Simulation summary

r2SCAN with HSE06 band edges predicts that the point defect Ti_{Hf} in Ba2HfTiO6 (space group P4mm) has a relaxation energy (hole capture at charge -1) of 0.50 eV, a mean phonon energy (hole capture at charge -1) of 69 meV, a lower bound on the Huang Rhys factor (hole capture at charge -1) of 7.3 and an emission width at 300 K (hole capture at charge -1) of 0.47 eV.

r²SCAN gives Ba3Cu2P4 (space group C2/m) a unscreened plasma energy of free electrons of 2.74 eV, a least unscreened plasma energy over polarisations of 1.11 eV, a lowest plasmon of 11.95 eV, a sunlight absorbed by an opaque piece of 60 %, a daylight through a 10 nm film of 42 % and a width of hyperbolic range of 0.00 eV.

r²SCAN predicts that SrLaMg2Ni (space group P4/mmm) has a reflectance (450 nm) of 49 %, a reflectance (550 nm) of 48 %, a reflectance (633 nm) of 51 % and a reflectance (650 nm) of 51 %.

r2SCAN with spin–orbit coupling gives Ca3BCNBr2 (space group Pnma) a r2SCAN gap with the coupling of 2.54 eV.

r²SCAN predicts that PtAu14Sn (space group Amm2) has a mean Bader basin volume (Pt) of 18.4 Å³, a mean Bader basin volume (Au) of 17.7 Å³ and a mean Bader basin volume (Sn) of 15.9 Å³.

r2SCAN with spin–orbit coupling gives Ti2FeAl (space group P4/mmm) a spin magnetisation of 0.07 T.

mTASK predicts that Zr3TiC2Sn2 (space group P3m1) (+3.6% uniaxial strain along [11-20], other dimensions held) has a density of states within about 0.2 eV of the Fermi level of 0.380 states/eV per atom.

r²SCAN gives Fe2PtCu (space group I4/mmm) a site moments (Fe) of 3.13 μB, a site moments (Pt) of 0.40 μB and a site moments (Cu) of 0.12 μB.

r²SCAN predicts that crystalline Mo3AlN4 on amorphous ZrO2 with 2 O/nm² between them (remark: a learned potential made the glass) has a work function of the parted electrode of 4.936 eV and a unrelaxed work of separation of 4.043 J/m².

r²SCAN predicts that Li2ZrSnSe4 (space group P2/m) has a volume of 22.4 Å³/atom.

r²SCAN gives rhombohedral Cu9S5 a volume of 14.7 Å³/atom. In experiments on it, the volume is 15.33 Å³/atom (diffraction).

GGA-PBEsol gives the (10-10) surface of TiPdIn (space group P63/mmc) (8.0 Å film) a surface energy of 1.82 J/m2.

r²SCAN predicts that BaCu2P2S6 (space group P-1) has an elastic constant (C45) of -2.0 GPa, an elastic constant (C46) of -1.4 GPa and an elastic constant (C56) of -2.7 GPa.

r²SCAN gives ZrTi4Se8 (space group R-3m) a field gradient Vzz (Zr) of 1.83 ×10²¹ V/m², a field gradient's asymmetry (Zr) of 0.00, a quadrupole coupling size (Zr) of 7.78 MHz and a highest NQR line (Zr) of 2.33 MHz.

HSE06 gives AgNi2Cl6 (space group P-31m) a sizes of the largest moments within atomic spheres (Ni) of 1.63 μB and a sizes of the largest moments within atomic spheres (Ag) of 0.27 μB.

r2SCAN+U+rVV10 predicts that MoO(PO4) (space group P4/n) (evaluated at temperature T = 300 K) has a lattice thermal conductivity of 11 W/(m K), an isotopically pure lattice thermal conductivity of 11 W/(m K), a lattice thermal conductivity in 100 nm grains of 6.6 W/(m K), a lattice thermal diffusivity of 4.5 mm²/s, an isochoric heat capacity of 2.37 MJ/(m³ K) and a heat capacity weighted anharmonic linewidth percent of frequency of 1.0.

r2SCAN+rVV10 gives CaAuBi (space group P63mc) a states at the Fermi level per eV per atom of its element (Ca 3d) of 0.022, a states at the Fermi level per eV per atom of its element (Au 5d) of 0.012, a states at the Fermi level per eV per atom of its element (Bi 6s) of 0.006 and a states at the Fermi level per eV per atom of its element (Bi 6p) of 0.068.

GGA-PBEsol gives MgIn3 (space group I4/mmm) a lowest optical phonon at the zone centre (negative if imaginary) of 70.62 cm⁻¹.

r²SCAN gives Zr2Mn3Ga (space group R-3m) (under 5 GPa pressure) a lattice constant a of 4.862 Å, a lattice constant c of 12.53 Å, a density of 8.100 g/cm³, a mean distance to the nearest neighbour of 2.585 Å and a mean distance from the Zr site to its 16 nearest neighbours of 2.934 Å.

r2SCAN with spin–orbit coupling predicts that HfTi2Pt4Sb4 (space group I-42m) (remark: The undoped crystal's own electrons and holes change the coefficient by 10 μV/K or more up to 10¹⁹ per cm³ at 900 K, and the second set's often at heavier doping and lower temperature too. Those values hang on the gap, and on giving electrons and holes the same relaxation time. HSE06 gives these bands a gap of 1.36 eV) has a undoped conductivity over relaxation time (600 K) of 0.0011 ×10¹⁸ per Ω m s and a undoped conductivity over relaxation time (900 K) of 0.040 ×10¹⁸ per Ω m s.

r²SCAN gives Y2Pt3Al4Ge (space group P-4m2) a field gradient Vzz (Y) of 5.14 ×10²¹ V/m², a field gradient's asymmetry (Y) of 0.51, a field gradient Vzz (Ge) of -11.5 ×10²¹ V/m², a field gradient's asymmetry (Ge) of 0.00, a quadrupole coupling size (Ge) of 54.6 MHz and a highest NQR line (Ge) of 9.10 MHz.

r²SCAN predicts that the 193Ir Mössbauer spectrum of Cr2RuIr5 (space group Amm2) has a mean isomer shift against Ir metal of 0.79 mm/s.

r2SCAN+U gives Gd2MgCrO6 (space group P-1) a quadrupole coupling size (Mg) of 3.42 MHz, a highest NQR line (Mg) of 0.924 MHz, a field gradient Vzz (Cr) of -9.28 ×10²¹ V/m², a field gradient's asymmetry (Cr) of 0.10, a quadrupole coupling size (Cr) of 33.7 MHz and a highest NQR line (Cr) of 16.9 MHz.

GGA-PBEsol gives IrAl2 (space group Immm) a formation energy of -0.74 eV/atom.

r2SCAN+U+rVV10 predicts that FeH10C8O12 (space group P-1) has an electrons per atom (filled shells, O 2p) of 4.8 and a band centre from the valence band top (filled shells, O 2p) of -5.54 eV.

GW (G0W0 from HSE06) predicts that AgSbS (space group Pnma) has a quasiparticle weight at valence top of 0.77 and a quasiparticle weight at conduction bottom of 0.79.

r²SCAN predicts that Ca6Ag2Sn7 (space group C2/m) has a shear modulus of 25.9 GPa, a Young's modulus of 65.5 GPa, a Poisson ratio of 0.26, a density of 5.08 g/cm³, a hydrostatic bulk modulus of 46.3 GPa and a universal anisotropy index of 0.14.

r²SCAN predicts that NdPt (space group Pnma) has a bulk modulus of 101 GPa.

r²SCAN gives NiAs-type ZrTe (space group P63/mmc) a nearest neighbours (Zr–Te) of 2.93 Å.

r2SCAN+rVV10 gives Sn4SbSe3 (space group I4/mmm) a reflectance (450 nm) of 68 %, a reflectance (550 nm) of 64 %, a reflectance (633 nm) of 62 % and a reflectance (650 nm) of 62 %.

r²SCAN gives YRhZnGe2 (space group I-4m2) a reflectance (450 nm) of 45 %, a reflectance (550 nm) of 48 %, a reflectance (633 nm) of 54 % and a reflectance (650 nm) of 55 %.

r2SCAN+rVV10 predicts that amorphous Hf90Al10 oxynitride with 50% N (remark: a learned potential made the glass; this method failed its lab check; its conductivities tend to be low) has a Allen-Feldman thermal conductivity at 300 K of 0.793 W/(m K) and a thermal diffusivity at 300 K of 0.327 mm²/s.